Computed values

PBEsol run on fluorite-type AuGa2, uniaxial strain ε = -2.4% along [001] finished: lowest zone-centre optic mode frequency (negative when imaginary) = 139.3 cm-1, 300 K lattice-scattering resistivity in the basal plane = 9.168 μΩ·cm, 300 K lattice-scattering resistivity along c = 10.06 μΩ·cm, electron-phonon coupling strength λ = 0.512, mean free path of electrons at 300 K = 11.59 nm [measured: unstrained AuGa2 (Fm-3m): resistivity = 13 μΩ cm (295 K, quoted from Jan et al.), resistivity = 12.9 μΩ cm (293 K, quoted from Jan and Pearson); unstrained AuGa2 (fluorite, Fm-3m): electron–phonon coupling constant = 0.442 (single crystal, by McMillan's formula, from measured Tc, assuming mu* = 0.1)]
PBEsol run on CaHfO2F2 (R3m), (11-20) surface, 7.4 Å film finished: calculated direct gap E_g,dir = 4.210 eV
rVV10 run on GaAl2BN4 (I-42m) finished: conduction-band effective mass = 0.41 m_e
HSE06 run on potassium permanganate (Pnma) finished: calculated VBM–CBM gap = 3.3 eV
r2SCAN run on Eu3MgSi2O8 (P-3) (remark: the magnetic order is undecided) finished: maximum atomic magnetic moment μ_max = 6.86 Bohr magnetons, magnetization = 1.38 T
r²SCAN+rVV10 run on Rb2Ac2ZnTe5 (C2/m) finished: crystallographic density D_x = 5.42 g cm⁻³, E_coh = 3.84 eV atom⁻¹
HSE06 run on InTa7O19 (P-6c2) finished: magnetic moment per atom = 0.0 μ_B/atom
r²SCAN+rVV10 run on PrAcI6 (P-6) finished: crystallographic density D_x = 5.80 g cm⁻³, energy above the convex hull of competing phases = 20 meV atom⁻¹
r²SCAN+rVV10 run on CsLiMnTe2 (I-4m2) finished: crystallographic density D_x = 4.71 g cm⁻³, E_coh = 3.27 eV atom⁻¹
r2SCAN run on HgPt2I6 (C2/m) finished: high-frequency dielectric constant ε_∞ (r2SCAN) = 5.99
VASP (PBEsol) run on GaN, doped with 10^15.3 cm⁻³ Sr, grown at 1250 °C with anion share 0.9 and 10^−2 bar of hydrogen, annealed at 800 °C (remark: hydrogen from H2 or its compound with the anion, whichever gives it the lower chemical potential) finished: acceptor energy level = 0.514 eV
HSE06 run on ordered Na0.5Li0.5CrF4 (Immm), Co_{Cr} defect, site fraction 1/6 finished: calculated HOMO-LUMO energy gap ΔE_HL = 1.580 eV, net spin magnetization integrated over the cell = 19 Bohr magnetons, largest local magnetic moment (spin contribution) = 3.167 Bohr magnetons
r²SCAN+U run on Cs2TlCoF6 (Fm-3m) finished: calculated direct gap E_g^dir = 1.56 eV
r2SCAN run on cubic zirconium carbide finished: D(E) averaged from about 0.2 eV below to about 0.2 eV above E_F = 0.134 states/eV per atom, ħω_p (directional average) = 3.208 eV, ρ_0λ averaged over transport directions = 32.41 10⁻¹⁶ Ω m²
PBEsol run on zinc-blende boron nitride, uniaxial strain ε = +2.4% along [110] finished: direction-averaged hole mass m_h (harmonic mean) = 0.548 m_e, elastic strain energy = 8.521 meV atom⁻¹, uniaxial stress (tension positive) = 20.15 GPa
r2SCAN run on Mo3Te2O15 (Cc) finished: electronic dielectric constant = 5.51, min. optical phonon freq. = 80 cm-1, largest principal Born effective charge of Mo = 8.62 e, highest principal index of refraction = 2.43
r²SCAN+U run on Cs2LiCoF6 (P-3m1) finished: fraction of the lattice thermal conductivity from wave-like tunneling at 300 K in r2SCAN with a Hubbard U correction = 9 %, mode-averaged phonon linewidth normalized by frequency at 300 K in r2SCAN with a Hubbard U correction = 3.6 %, four-phonon contribution to the total scattering rate of heat-carrying phonons at 300 K (BTE, r2SCAN+U) = 22 %, phonon thermal conductivity κ_ph in the direction where it is highest, from the Boltzmann equation with r2SCAN+U at 300 K = 2.45 W m⁻¹ K⁻¹, mean free path at which the normalized cumulative κ_ph reaches 0.5 at 300 K in r²SCAN+U BTE calculations = 6.9 nm, directionally averaged isotopically pure lattice thermal conductivity κ_lat at 300 K from the Boltzmann transport equation with r²SCAN+U = 1.60 W m⁻¹ K⁻¹
PBEsol run on NiAs-type titanium arsenide (P6_3/mmc) finished: ρ(300 K) = 39 μΩ·cm
PBE+D3(BJ) run on ordered Mg0.6Zn0.4O (C2/m) finished: calculated VBM–CBM gap = 2.4 eV
PET-MAD-S 1.6+D3(BJ) (machine-learned potential) run on Pt4Tl2Bi3I3 (Cm), sheet, 2 layers finished: energy of cleavage = 0.5 J m-2
r²SCAN+D4 run on PtCOI2 (C2/c) finished: formation energy from the elements = -0.4 eV atom⁻¹
HSE06 run on Y3ScO4Br4 (Amm2) finished: calculated VBM–CBM gap = 5.2 eV
r2SCAN run on distorted infinite-layer CaFeO2 finished: m*_DOS,e = 0.46 m_e, electron effective mass in the lightest direction = 0.22 m_e, electron effective mass in the heaviest direction = 0.70 m_e, interband spacing to the next-higher band at the electron band edge = 0.77 eV, hole DOS mass = 12.10 m_e, m_h* along the lightest direction = 1.32 m_e
r2SCAN run on Y2InGe2 (P4/mbm) finished: formation energy from the elements = -0.8 eV atom⁻¹
MACE-MPA-0 (machine-learned potential) run on Hg4S3Se (P3m1) finished: lowest zone-centre optic mode frequency (negative when imaginary) = 13.15 cm-1
r2SCAN run on alpha-GeTe (R3m), -1.6% biaxial strain in the (0001) plane finished: direction-averaged hole mass m_h (harmonic mean) = 0.181 m_e, elastic strain energy = 4.321 meV atom⁻¹, mean in-plane normal stress in the tension-positive convention = -1.526 GPa [measured: GeTe (R3m): hole mass = 0.3 m_e (2e+20 carriers per cm³, density-of-states)]
r²SCAN+rVV10 run on ScPSe (P4/nmm) finished: cell volume per atom = 18 Å³ per atom
r2SCAN run on ThBC (I41/amd) finished: magnetic moment per atom = 0.0 μ_B/atom
DD-r²SCANH with spin-orbit coupling run on AlSeCl (P2_1/m) finished: DD-r2SCANH minimum direct gap minus fundamental gap = 0.00 eV
r2SCAN run on TlCu2FeS3 (Pma2) finished: crystallographic density D_x = 5.84 g cm⁻³, E_coh = 3.76 eV atom⁻¹
PBEsol run on Li7B2 (P-6m2) finished: ρ(300 K) = 14 μΩ·cm
PBE0@PBE run on zinc-blende boron phosphide, +2.4% strain along the [001] axis, no transverse cell relaxation finished: calculated direct gap E_g,dir = 4.817 eV [measured: BP (F-43m): smallest direct gap = 4.25 eV (film, photo- and electroreflectance)]